{"compound": "Ti₃Mn₂Ru", "space_group": "No. 123", "method": "r²SCAN", "electrons per atom (filled shells, Ti 3d)": 2.9, "band centre from the Fermi level (filled shells, Ti 3d) [eV]": -1.97, "electrons per atom (filled shells, Mn 3d)": 5.9, "band centre from the Fermi level (filled shells, Mn 3d) [eV]": -1.94, "electrons per atom (filled shells, Ru 4d)": 7.4, "band centre from the Fermi level (filled shells, Ru 4d) [eV]": -2.82}
{"compound": "MnPd₂F₈", "space_group": "No. 15", "method": "r2SCAN+U", "energy above hull [meV/atom]": 113, "density [g/cm³]": 4.57}
{"compound": "Li2HfO3", "space_group": "C2/c", "system": "Mn on Hf's site", "method": "r2SCAN with HSE06 band edges", "remark": "further charges may be stable", "zero phonon line (hole capture at charge -1) [eV]": 3.23, "relaxation energy (hole capture at charge -1) [eV]": 1.33, "mean phonon energy (hole capture at charge -1) [meV]": 65, "lower bound on the Huang Rhys factor (hole capture at charge -1)": 20.4, "classical barrier to nonradiative capture (hole capture at charge -1) [eV]": 0.68, "emission peak if radiative (hole capture at charge -1) [eV]": 1.90}
{"compound": "C₆H₇FO₃", "space_group": "No. 1", "method": "r2SCAN+D3(BJ)", "mean electron mass [electron masses]": 1.97}
{"compound": "C₂₂H₃₀N₁₂O₈Zn", "space_group": "No. 2", "method": "r2SCAN + SOC", "valence spin splitting [meV]": 0.00, "valence spin splitting coefficient α [eV Å]": 0.00, "conduction spin splitting [meV]": 0.00, "conduction spin splitting coefficient α [eV Å]": 0.00}
{"compound": "Mg₃Au₂Al₅", "space_group": "No. 12", "method": "r²SCAN", "energy of formation [eV per atom]": -0.21}
{"compound": "SrMgIr₂Si", "space_group": "No. 129", "method": "r²SCAN", "mean interband ε2 from 800 to 2500 nm": 26}
{"compound": "Hg₀.₁₀₉Mg₀.₈₉₁S", "space_group": "No. 216", "system": "random alloy", "method": "HSE", "theoretical band gap [eV]": 3.48}
{"compound": "AgMnInTe3", "space_group": "Cm", "method": "r2SCAN+rVV10", "bulk over shear modulus": 3.46, "longitudinal sound speed [km/s]": 3.27, "transverse sound speed [km/s]": 1.49, "mean sound speed [km/s]": 1.68, "Debye temperature [K]": 157, "minimum lattice thermal conductivity [W/(m K)]": 0.34}
{"compound": "pyrite-type MgSe₂", "method": "r²SCAN", "net moment [μB per atom]": 0.00}
{"compound": "beta-PbO", "space_group": "Pbcm", "system": "+1.6% uniaxial strain along [001], other dimensions held", "method": "HSE06+D3", "theoretical smallest direct gap [eV]": 3.476, "energy relative to the unstrained cell [meV/atom]": 1.122, "uniaxial stress, positive in tension [GPa]": 1.460, "experiment": "unstrained PbO (P4/nmm): smallest direct gap = 2.84 eV (300 K, optical absorption)"}
{"compound": "ordered Cs₀.₅Rb₁.₅Se", "space_group": "No. 115", "system": "in the unit cell of CsRb₃S₂", "method": "HSEsol", "theoretical smallest direct gap [eV]": 2.837}
{"compound": "TiPd₃In₂", "space_group": "No. 65", "method": "r²SCAN", "reflectance (450 nm) [%]": 52, "reflectance (550 nm) [%]": 53, "reflectance (633 nm) [%]": 52, "reflectance (650 nm) [%]": 53}
{"compound": "HgZnSTe", "space_group": "R3m", "method": "SevenNet-0 (machine-learned potential)", "energy of formation [eV per atom]": -0.36}
{"compound": "yttrium platinum borocarbide", "space_group": "No. 139", "method": "r²SCAN", "energy of formation [eV per atom]": -0.70}
{"compound": "Rb₂Ni(H₂P₂O₇)₂·2H₂O", "space_group": "No. 2", "method": "HSE", "theoretical band gap [eV]": 6.25}
{"compound": "CCl₃F₃Si", "space_group": "No. 12", "method": "DFT-LDA", "theoretical band gap [eV]": 5.99}
{"compound": "BaAs₂O₆", "space_group": "No. 162", "method": "r²SCAN", "bulk modulus [GPa]": 120}
{"compound": "Y₄Zr₃O₁₂", "space_group": "No. 2", "system": "Cl_O, Wyckoff 2i, x = 0.41, y = 0.58, z = 0.18, growth conditions giving the defect its lowest formation energy", "method": "r2SCAN with HSE06 band edges", "formation energy with Fermi level in mid gap [eV]": 0.94}
{"compound": "Sc₅Pd₄Ga", "space_group": "No. 123", "method": "r²SCAN", "wavelength (dip in reflectance) [nm]": 420, "reflectance (dip in reflectance) [%]": 27}
{"compound": "Pb₂Cd₂S₃Te", "space_group": "No. 6", "method": "r2SCAN+SOC", "mean electron mass [electron masses]": 0.29}
{"compound": "Ca₂Zn₂Ge", "space_group": "No. 12", "method": "r²SCAN", "shear modulus [GPa]": 32.6, "Young's modulus [GPa]": 79.8, "Poisson ratio": 0.23, "density [g/cm³]": 4.17, "hydrostatic bulk modulus [GPa]": 48.0, "universal anisotropy index": 0.19}
{"compound": "BeSi₄O₉", "space_group": "No. 9", "method": "HSE06 with spin-orbit coupling where it matters, at 300 K", "density-of-states mass of the electrons in HSE06 [mₑ]": 0.54}
{"compound": "P4̄m2 Si₃Ge (210) [diamond structure (310)] on a P4₂/mnm GeO₂ (100) substrate", "method": "r2SCAN+rVV10 with HSE06 band edges", "valence offset (film less substrate) [eV]": 3.64, "conduction offset (film less substrate) [eV]": 0.72}
{"compound": "RbKBaCu", "space_group": "No. 164", "method": "r²SCAN", "volume [Å³ per atom]": 57.0}
{"compound": "CuAuAl₂O₄", "space_group": "No. 187", "system": "for T = 600 K", "method": "r²SCAN", "median free path (heat carriers) [nm]": 14, "median speed (heat carriers) [km/s]": 4.1, "median lifetime (heat carriers) [ps]": 2.7}
{"compound": "ordered Sr₀.₅Ca₀.₅Au₂", "space_group": "No. 191", "method": "r²SCAN", "unscreened plasma energy of free electrons [eV]": 5.39, "least unscreened plasma energy over polarisations [eV]": 4.08, "lowest plasmon [eV]": 7.90, "plasmonic quality −ε1/ε2 at 633 nm": 0.40, "sunlight absorbed by an opaque piece [%]": 42, "daylight through a 10 nm film [%]": 46}
{"compound": "Bi₃GaS₆(010) surface", "space_group": "No. 36", "system": "terminated by 2 S over S and 3 Bi", "method": "r2SCAN+rVV10", "filled surface states above valence top [eV]": 0.20, "tensile surface stress averaged over directions [N/m]": -0.4}
{"compound": "PtSe", "space_group": "No. 131", "method": "Boltzmann equation in r2SCAN", "share of the lattice thermal conductivity that is tunnelling between modes at 300 K by the Boltzmann equation in r2SCAN [%]": 0.20, "ratio of the best direction's lattice thermal conductivity to the worst's at 300 K by the Boltzmann equation in r2SCAN": 1.15, "lattice thermal conductivity in its worst direction at 300 K by the Boltzmann equation in r2SCAN [W/(m K)]": 34.49, "mean width of the phonons, as a share of their frequency, at 300 K by the Boltzmann equation in r2SCAN [%]": 0.34, "mean lattice thermal conductivity in r2SCAN at 300 K [W/(m K)]": 37.91}
{"compound": "ScAsO₃", "space_group": "No. 15", "system": "for T = 300 K", "method": "r²SCAN", "frequency below which heat is carried in 100 nm grains (50%) [cm-1]": 76, "frequency below which heat is carried in 100 nm grains (90%) [cm-1]": 232}
{"compound": "Ti3Sb", "space_group": "Pm-3n", "system": "(210) surface", "method": "r²SCAN", "work function [eV]": 3.85}
{"compound": "Sc₂Pt₆Al₁₅", "space_group": "No. 63", "method": "r²SCAN", "states at Fermi level with spin-orbit coupling [per eV per atom]": 0.31, "cohesive energy with spin-orbit coupling [eV/atom]": 4.99}